Calculated properties

| Formula | Space group | System | Functional | Remark | Result | experiment |
|---|---|---|---|---|---|---|
| trigonal YInScN3 | P3m1, No. 156 | - | PBEsol | doubtful | hole effective mass m_h* harmonically averaged over directions 0.412 m₀ | - |
| SbB4As3O16 | P-4 | - | r2SCAN+rVV10 | - | calculated density 3.87 g/cc; cohesive energy of the solid 5.28 eV atom⁻¹ | - |
| NaGeBr3 | Cc | - | r2SCAN+rVV10 | - | hole large-polaron effective mass 0.738 m₀; hole Fröhlich coupling constant α 2.50; large hole polaron binding energy 59.9 meV; mean longitudinal optical phonon energy ħω_LO 23 meV; static dielectric constant used in the polaron calculation 10.9 | - |
| cubic In2La6ON | Fm-3m, No. 225 | - | r2SCAN | - | shear elastic modulus 42.3 GPa; Young's modulus E 106 GPa | - |
| monoclinic Cu2Li3O4 | C2/m, No. 12 | double counting: following, kelvin: 600 | PBEsol+DMFT at 600 K, paramagnetic | - | E_g (DMFT, paramagnetic) 0.0 eV; DMFT mass enhancement 2.2; linear specific-heat coefficient γ (DMFT, per f.u.) 30.9 mJ/(mol K²); maximum persistent local magnetic moment along one axis in the paramagnetic state (DMFT) 0.4 μB; largest DMFT instantaneous local moment m_inst along the spin quantisation axis 0.87 μB | - |
| β-SrCN2 | R-3m | - | PBE | - | net magnetic moment μ 0.0 μ_B/atom | - |
| A15 OsNb3 | Pm-3n, No. 223 | - | PET-OMat-S (machine-learned potential) | - | average volume per atom 17 Å³ per atom | volume = 16.93 Å³/atom (diffraction) |
| hexagonal Ni8NpCaB2 | P6/mmm, No. 191 | - | r2SCAN | - | calculated density 8.79 g/cc; energy above the convex hull of competing phases -25 meV per atom; cohesive energy of the solid 5.02 eV atom⁻¹; total density of states (TDOS) at E_F 0.42 per eV per atom | - |